Calculated properties

According to r2SCAN+rVV10, BiLa₆Sb₂Se₃ (space group C2/m) has a formation energy per atom of -1.9 eV per atom.

At the DFT-r2SCAN level, griceite (lithium fluoride) ((110) biaxial strain, ε = +0.8%) shows a volume of 8 Å3/atom. When unstrained LiF (Fm-3m) is measured, the volume is 8.17 Å³/atom (diffraction).

At the r2SCAN+rVV10 level, AgCs₂Br₃ (space group Pnma) shows a Bader partial charge averaged over Cs sites of 0.84 e, a Bader partial charge averaged over Ag sites of 0.43 e and a Bader partial charge averaged over Br sites of -0.70 e.

At the r2SCAN+U level, Rh₂Ga₃FeCu₄O₁₁ (space group P3m1) shows a maximum local magnetic moment of 4.00 Bohr magnetons and an energetic preference for ferromagnetism over the lowest-lying alternative ordering of -9 meV per magnetic atom.